Simulation summary

CoGaSn (F-43m) by r2SCAN -> interband contribution to ε$_2$ at 0.5 eV 43, interband contribution to ε$_2$ at 0.75 eV 15, interband contribution to ε$_2$ at 1 eV 14, interband contribution to ε$_2$ at 1.25 eV 16, interband contribution to ε$_2$ at 1.5 eV 13, interband contribution to ε$_2$ at 2 eV 15
AgAu$_{15}$In$_4$ (P4/mmm) by r2SCAN -> density of electronic states at ε$_F$ 0.32 per eV per atom
Au$_2$S (Pn-3m), (110) face by r2SCAN (remark: may be polar) -> E$_{surf}$ 0.83 J/m²
Zn$_2$GeO$_4$ (Cmc2$_1$) by rigid-ion Morse (force field) -> cell volume per atom 9.5 Å^3/atom [experiment: Zn2GeO4 (R-3): volume = 13.41 Å³/atom (diffraction)]